cubic Dy2O3: calculated and measured properties

Bulk modulus: calculated: r2SCAN+rVV10 160 GPa; DFT-r2SCAN 156 GPa; DFT (LDA) 167 GPa; DFT-HSE06 153 GPa | measured: 144 GPa (powder, sonic resonance); 149.51 GPa (Mn2O3 type, polycrystal, 298 K, isothermal, resonance)
Density: calculated: PBE0 8.33 g/cm³; DFT (LDA) 8.69 g/cm³; r2SCAN+rVV10 8.4 g/cm³; SCAN 8.44 g/cm³; DFT-r2SCAN 8.33 g/cm³ | measured: 8.16 g/cm³; 8.15 g/cm³ (bcc); 8 g/cm³
Formation energy: calculated: BEEF-vdW -3.607 eV/atom; DFT-PBEsol -3.667 eV/atom; HSE06+D3 -3.806 eV/atom; BLYP -3.73 eV/atom; r2SCAN0 -3.944 eV/atom; DFT-r2SCAN -3.911 eV/atom; optB86b-vdW -3.77 eV/atom; PBE0 -3.742 eV/atom; DFT-HSE06 -3.715 eV/atom; DFT (LDA) -3.932 eV/atom; DFT-PBE -3.572 eV/atom; r2SCAN+rVV10 -3.965 eV/atom; HSEsol -3.815 eV/atom; vdW-DF3-opt2 -3.796 eV/atom | measured: -1860 kJ/mol, or -3.86 eV/atom (formation enthalpy, C-type cubic (bixbyite), 298 K); -1863 kJ/mol, or -3.862 eV/atom (formation enthalpy, C-type, 298.15 K); -446 kcal/mol, or -3.87 eV/atom (formation enthalpy, 298 K)
Transverse speed of sound: calculated: DFT-r2SCAN 2.85 km/s | measured: 2.809 km/s (Mn2O3 type, polycrystal, 298 K, resonance)
Longitudinal speed of sound: calculated: DFT-r2SCAN 5.44 km/s | measured: 5.382 km/s (Mn2O3 type, polycrystal, 298 K, resonance)
Heat capacity at 300 K: calculated: DFT-r2SCAN 103 J/(K mol Dy2O3) | measured: 116.3 J/(mol K) (heat capacity, 298.15 K, evaluated compilation); 114.26 J/(mol K) (heat capacity, 298 K)